First-principles data

Within r2SCAN meta-GGA, LiGe2N3 (Cmc2_1, No. 36) is found to have a dimensionless Fröhlich hole–LO-phonon coupling strength of 1.9 and a Frohlich parameter (electron) of 0.67.

chalcopyrite AgInS2(102) (I-42d, No. 122) was studied in r2SCAN meta-GGA, where its surface energy γ equals 0.49 J/m^2.

La3MoAs5 (P6_3/m, No. 176) was studied in r2SCAN+rVV10 (remark: the magnetic order is undecided), where its maximum magnetic moment on an individual atom equals 1.17 Bohr magnetons, its saturation magnetisation μ_0M_s equals 0.09 T, its magnitude of the spin polarization at the Fermi level equals 31 % and its E(lowest non-FM order) − E(FM) equals 1 meV per magnetic atom.

Interstitial H in chalcopyrite CuGaTe2 (I-42d) was studied in r2SCAN, against HSE06's band edges, where its donor level below the CBM equals 0.71 eV, its acceptor level position above Ev equals 0.61 eV, its ionisation energy of the defect's deepest level with respect to the closer band edge equals 0.61 eV and its H⁺ interstitial formation energy at the valence band edge equals 1.44 eV.

Sr2MgPt3As4 (P-4m2, No. 115) was studied in r2SCAN meta-GGA, where its CIELAB lightness L* equals 66, its a* coordinate in CIELAB color space equals 2, its CIELAB b* equals 5 and its metric chroma C*ab equals 5.

A dilute Cr impurity in SnGe3 (P-4m2, No. 115) was studied in r2SCAN meta-GGA (remark: it replaces Ge; with a chemical potential of 0.0 eV for the replaced atom), where its solution enthalpy referenced to the pure solute element equals 1.45 eV.

Within r2SCAN and r2SCAN+rVV10, RbSm2CuSe4 (Cmcm, No. 63) is found to have a frequency of the highest polar LO mode of 216 cm-1.

Within r2SCAN meta-GGA, Zr5O2N5 (Cm) is found to have a second-order elastic constant C44 of 66.6 GPa, a second-order elastic constant C55 of 130 GPa, a second-order elastic constant C66 of 158 GPa, a second-order elastic constant C15 of -23.5 GPa, a second-order elastic constant C25 of -10.9 GPa and a second-order elastic constant C35 of 2.1 GPa.

Sr4AgZn2 (I4/mmm) was studied in r2SCAN meta-GGA, where its formation energy from the elements equals -0.12 eV per atom.

LiIrS2 (R-3m, No. 166) was studied in r2SCAN meta-GGA, where its computed band gap equals 1.32 eV.

LaRh2Pt3 (Cmmm) was studied in PET-OMat-S (machine-learned potential), where its average volume per atom equals 18.4 Å³/atom.

MnO2 (P4_2/m, No. 84) was studied in r2SCAN+U, where its effective mass of holes in the a–b plane equals 5.3 mₑ and its hole effective mass along the c axis equals 4.7 mₑ.

SrLuCuSe3(011) (Cmcm, No. 63) (outermost layer Cu, subsurface Se, from the bulk band edges) was studied in HSE06 hybrid DFT, where its conduction band minimum below the vacuum level equals 3.88 eV.

Hg8Cd3IrTe8S4 (Cm, No. 8) was studied in r2SCAN+rVV10, where its elastic shear modulus equals 10 GPa and its elastic modulus (E) equals 28 GPa.

Antimony-site carbon in Ba2MgBiSb (Cmc2_1, No. 36) was studied in r2SCAN+rVV10 with HSE06 band edges, where its zero-phonon line (ZPL) for hole capture at q = -1 equals 0.68 eV, its dFC (hole capture, initial charge state -1) equals 0.26 eV, its mean energy of the phonons coupled to hole capture by a centre of charge -1 equals 23 meV, its lower bound on the electron–phonon coupling strength (Huang–Rhys S) for hole capture at defect charge -1 equals 11.2, its crossing-point barrier for nonradiative multiphonon hole capture by the center in charge state -1 equals 0.17 eV and its photoluminescence peak energy for radiative recombination of a valence-band hole with the defect in charge state -1 equals 0.42 eV.

Zn3CdO2SeS (P1, No. 1) was studied in r2SCAN+D3(BJ)-ATM, where its CBM effective mass equals 0.14 mₑ.

Within r2SCAN+rVV10, Ag2GaAsSe4 (I-4, No. 82) is found to have a density ρ of 5.39 g/cm³.

MgSiO3 (Pbca) was studied in r2SCAN meta-GGA, where its bulk/shear modulus ratio equals 1.38, its longitudinal elastic wave velocity (vl) equals 8.18 km s⁻¹, its transverse acoustic velocity equals 4.96 km s⁻¹, its average sound velocity equals 5.48 km s⁻¹, its Debye temperature equals 748 K and its κ_min equals 2.1 W m-1 K-1. Experiment gives it a longitudinal speed of sound of 8.237 km/s (orthoenstatite, polycrystal, extrapolated to zero pressure from 20-40 kbar), a transverse speed of sound of 4.85 km/s (polycrystal, acoustic measurement), a mean speed of sound of 5.376 km/s (measured elastic constants) and a Debye temperature of 719 K (enstatite).

Within r2SCAN meta-GGA, CaHf15O31 (P1, No. 1) is found to have an energy separation between the two highest valence bands of 0.04 eV.

RhHf2N2 (I4/mmm, No. 139) was studied in PBEsol + SOC, where its electron–phonon coupling constant λ equals 0.34, its Σλ_ν/λ for the three lowest phonon branches (ν = 1–3) equals 47 %, its superconducting transition temperature equals 0.00 K, its superconducting Tc from anisotropic theory equals 0.34 K, its electronic heat capacity coefficient renormalised by electron-phonon coupling equals 4.4 mJ/(K² mol of formula units) and its total DOS at the Fermi level (both spins) equals 0.28 per eV per atom.

Within HSE06 + SOC, holes in Mg4P6N12Se (I-43m) is found to have a S (300 K, doping 1e+18 cm⁻³) of 668 μV K⁻¹, a S (300 K, doping 1e+19 cm⁻³) of 471 μV K⁻¹, a S (300 K, doping 1e+20 cm⁻³) of 280 μV K⁻¹ and a S (300 K, doping 1e+21 cm⁻³) of 126 μV K⁻¹.

Within DFT (PBEsol), AgCuCdSiSe4 (I-4, No. 82) is found to have a B0 of 64 GPa.

Within PET-OMAD-S+D3(BJ) (machine-learned potential), BeZn3S4 (P3m1, No. 156) is found to have an elastic stiffness coefficient c44 of 32.57 GPa, a polycrystalline Poisson's ratio ν (Hill average) of 0.308, an aggregate compressional wave velocity VP of 5.852 km s⁻¹, a speed of sound (shear waves, polycrystal) of 3.081 km s⁻¹ and a Debye temperature from elastic constants of 395.2 K.

Mn2Si(P2O7)2(100) (C2/c, No. 15) (outermost layer Mn, subsurface O) was studied in r2SCAN+U, where its energy of occupied surface states above the valence band maximum equals 0.34 eV, its energy of the lowest unoccupied surface state below the CBM equals 0.22 eV and its isotropic part of the surface stress tensor (positive for tension) equals -2.4 N/m.

Ruddlesden–Popper Sr3Ti2O7 was studied in r2SCAN meta-GGA, where its lattice thermal conductivity along the a axis at room temperature from the Boltzmann transport equation with r2SCAN equals 5.83 W m-1 K-1, its r2SCAN lattice thermal conductivity κL in the b direction at room temperature from the phonon Boltzmann equation equals 5.83 W m-1 K-1, its lattice thermal conductivity along the c axis at room temperature (BTE, r2SCAN) equals 3.02 W m-1 K-1, its thermal-conductivity-weighted median phonon mean free path at room temperature from r2SCAN BTE calculations equals 3.1 nm, its mean κ_lat at room temperature with no phonon–isotope scattering (r2SCAN phonon BTE) equals 4.91 W m-1 K-1 and its 4ph scattering rate Γ_4ph normalised by the total rate for heat-carrying modes at room temperature (BTE with r2SCAN force constants) equals 13.9 %.

Cu2AuSiS4 (I-42m, No. 121) was studied in r2SCAN meta-GGA, where its ωp equals 2.25 eV, its rms Fermi velocity ⟨v_F²⟩^(1/2) equals 2.14 ×10⁵ m/s, its ρλ equals 22.5 ×10⁻¹⁶ Ω m², its ωp,min equals 1.90 eV, its maximum plasma frequency equals 2.41 eV and its resistivity × MFP along the best axis equals 19.4 ×10⁻¹⁶ Ω m².

Within r2SCAN meta-GGA, Ca2PdSi (P2_1/m, No. 11) is found to have a free-carrier plasma energy without interband screening of 2.34 eV, a lowest of the three principal unscreened plasma energies of 0.99 eV, a first (lowest) plasmon energy of 11.48 eV, a quasi-static Q_LSPR (−ε1/ε2) at 633 nm of 0.05, a solar absorptivity of the opaque material of 50 % and a light transmittance τv of a 10 nm layer of 40 %.

Within r2SCAN meta-GGA, V5Cr4Zn (P4/mmm, No. 123) is found to have a computed band gap of 0.00 eV.

MgCdNb2S7 (C2, No. 5) was studied in HSE06 hybrid DFT, where its computed band gap equals 1.23 eV.

MgPd2Sn2 (Pmmn, No. 59) was studied in r2SCAN meta-GGA, where its ε2^inter(0.5 eV) equals 41, its ε2^inter(0.75 eV) equals 37, its ε2^inter(1 eV) equals 27, its ε2^inter(1.25 eV) equals 25, its ε2^inter(1.5 eV) equals 25 and its ε2^inter(2 eV) equals 18.

Within r2SCAN meta-GGA, Sc2C (P63/mmc) is found to have a minimum Sc–C interatomic distance of 2.27 angstrom.

Within r2SCAN meta-GGA, AlF3 (P4/mbm, No. 127) is found to have a B0 of 120 GPa. Measurements on AlF3 (R-3c) find a bulk modulus of 53.06 GPa (powder, 295 K, diamond-anvil X-ray diffraction).